{"compound": "Mn2CrGe2N5", "space_group": "P21", "method": "r²SCAN+rVV10", "density [g/cm³]": 5.44, "energy above competing phases [meV/atom]": 124, "cohesive energy [eV/atom]": 4.71}
{"compound": "zinc-blende InP", "space_group": "F-43m", "method": "GW (G0W0@PBEsol)", "computed band gap [eV]": 1.09, "expt.": "band gap 1.34 eV (298 K)"}
{"compound": "rock-salt ZrS", "system": "no spin", "method": "DFT-r2SCAN", "formation energy [eV/atom]": -1.57}
{"compound": "cubic BaCl2", "method": "DFT-PBE", "volume [Å³/atom]": 33.7, "expt.": "volume 32.95 Å³/atom (diffraction)"}
{"compound": "AlBNP", "space_group": "P3m1", "method": "PET-OMAD-S (machine-learned potential)", "volume [Å³/atom]": 11.4}
{"compound": "HgH2", "space_group": "P42/mnm", "method": "DFT-r2SCAN", "computed band gap [eV]": 2.67}
{"compound": "HgCeNa2O4", "space_group": "P2/c", "system": "no spin", "method": "DFT-r2SCAN", "density [g/cm³]": 6.37, "cohesive energy [eV/atom]": 4.32}
{"compound": "Sc2CoSn6", "space_group": "Cmmm", "method": "DFT-r2SCAN", "shear modulus [GPa]": 43, "Young's modulus [GPa]": 109}
{"compound": "SrN6", "space_group": "P2_1/m", "method": "DFT-r2SCAN", "formation energy [eV/atom]": -0.21, "expt.": "SrN6 (Fddd): formation enthalpy 1.7 kcal/mol"}
{"compound": "Na3BSe3", "space_group": "P6_3/m", "method": "DFT-r2SCAN", "shear modulus [GPa]": 10, "Young's modulus [GPa]": 25}
{"compound": "Ir3Sn2S2", "space_group": "R-3m", "method": "DFT-r2SCAN", "lowest optical phonon at the zone centre (negative if imaginary) [cm⁻¹]": -37.24}
{"compound": "TlLiTe", "space_group": "P4/nmm", "method": "r²SCAN+rVV10", "formation energy [eV/atom]": -0.73}
{"compound": "Zr2SnSe6", "space_group": "P-31m", "method": "optB88-vdW", "density [g/cm³]": 5.42, "states at Fermi level [per eV per atom]": 0.18}
{"compound": "scheelite-type MoCaO4", "method": "DFT (LDA)", "remark": "doubtful", "hole mass (harmonic mean over directions) [m_e]": 2.006}
{"compound": "vacancy-ordered double perovskite SnCs2I6", "method": "r²SCAN+rVV10", "density [g/cm³]": 4.86, "energy above competing phases [meV/atom]": -34, "cohesive energy [eV/atom]": 2.61}
{"compound": "NbCsI3", "space_group": "P6_3/mmc", "method": "DFT-HSE06", "largest atomic moment [μB]": 1.95, "magnetisation [T]": 0.00, "lead of parallel spins over the best other order [meV per magnetic atom]": -225}